1. cubic SrMoO3 (Pm-3m): PBEsol+Gutzwiller ratio of the Gutzwiller effective mass to the band mass 1.07, Sommerfeld coefficient γ per formula unit in the Gutzwiller approximation 5.4 mJ/(mol K²), RMS local magnetic moment along one axis on the most magnetic site (Gutzwiller approximation) 1.62 μ_B [experiment: SrMoO3 (Imma): Sommerfeld coefficient 7.9 mJ/(mol K²) (roughly, from the heat capacity, on single crystals)]
2. LaNiO3 (R-3c): PBEsol+Gutzwiller ratio of the Gutzwiller effective mass to the band mass 1.22, Sommerfeld coefficient γ per formula unit in the Gutzwiller approximation 5.2 mJ/(mol K²), RMS local magnetic moment along one axis on the most magnetic site (Gutzwiller approximation) 1.22 μ_B [experiment: Sommerfeld coefficient 11.7 mJ/(mol K²) (on a single crystal)]